Computed values

[r²SCAN] Y₂RhGe₂ in P4/mbm, #127: states at the Fermi level = 0.44 per eV per atom
[r2SCAN+U+rVV10] ilmenite-type manganese metagermanate in R3̄, #148: volume = 10.4 Å³ per atom [experiment: MnGeO3 (Pbca): volume 12.20 Å³/atom (diffraction)]
[r2SCAN with HSE06 band edges] chalcopyrite AGSe in I4̄2d, #122, nitrogen atom occupying a selenium lattice site, in the growth regime where the defect forms most readily (remark: further charges may be stable): formation energy with Fermi level in mid gap = 2.54 eV
[r²SCAN] Sc₄GeAs₂Se in P2/m, #10: elastic constant (C46) = 16.3 GPa
[HSE06 + SOC] AlAs0.8125Sb0.1875/Al0.6875Ga0.3125As on AlAs0.8125Sb0.1875(001): hole barrier from the first layer into the second = 0.051 eV, computed first layer's gap = 1.649 eV, computed second layer's gap = 1.807 eV
[PBEsol] CaLa2Mg in P4/mmm: lowest optical phonon at the zone centre (negative if imaginary) = 70.93 cm⁻¹, resistivity from phonons at 300 K (in the basal plane) = 63.09 μΩ cm, resistivity from phonons at 300 K (along c) = 72.95 μΩ cm, electron-phonon coupling constant λ = 0.428, electrons' mean free path at 300 K = 3.670 nm
[r²SCAN] TlC₃H₂Se in P1̄, #2: mean electron effective mass = 0.68 electron masses
[r²SCAN] ordered Sr₀.₈Ba₀.₂Te in I4/mmm, #139: lowest optical phonon at the zone centre (negative if imaginary) = 29.93 cm⁻¹, mean lattice thermal conductivity at 300 K = 6.195 W/(m K), lattice thermal conductivity across the c axis at 300 K = 7.184 W/(m K), mean lattice thermal conductivity at 300 K with a single isotope of each element = 6.355 W/(m K)
[r²SCAN] Zr₄Co₇Ga₆ in Im3̄m, #229: quadrupole coupling size (Ga) = 14.9 MHz, highest NQR line (Ga) = 7.44 MHz
[LAK] CrRh₅ in P4/mmm, #123: density of states within about 0.4 eV of the Fermi level = 1.138 states/eV per atom
[r²SCAN] TaMo in Cmmm: unscreened plasma energy of free electrons = 7.89 eV, least unscreened plasma energy over polarisations = 7.59 eV, lowest plasmon = 10.75 eV, plasmonic quality −ε1/ε2 at 633 nm = 0.11, sunlight absorbed by an opaque piece = 33 %, daylight through a 10 nm film = 16 %
[HSE06] AlGeTe₂ in R3̄m, #166: elastic Debye temperature = 270.8 K
[r²SCAN] Zn₃Mn₃O₈ in C2/m, #12: energy above hull = 18 meV/atom, cohesive energy = 4.53 eV/atom, density = 5.52 g/cm³
[r²SCAN] NaLa(CO₃)₂ in Pmc2₁, #26 (remark: signs depend on the cell's orientation): second-harmonic coefficient (d32) = -2.17 pm/V, second-harmonic coefficient (d31) = 1.53 pm/V, second-harmonic coefficient (d33) = 0.18 pm/V
[r²SCAN] Mg₄CdIn₃ in P4/mmm, #123: resistivity times mean free path along worst axis = 10.3 ×10⁻¹⁶ Ω m²
[r²SCAN] Al2O3 in Pbca (remark: without LO-TO splitting): highest zone-center phonon frequency = 859 cm⁻¹ [experiment: Al2O3 (corundum, R-3c): highest zone-centre phonon 751 cm⁻¹ (ceramic, Raman backscattering)]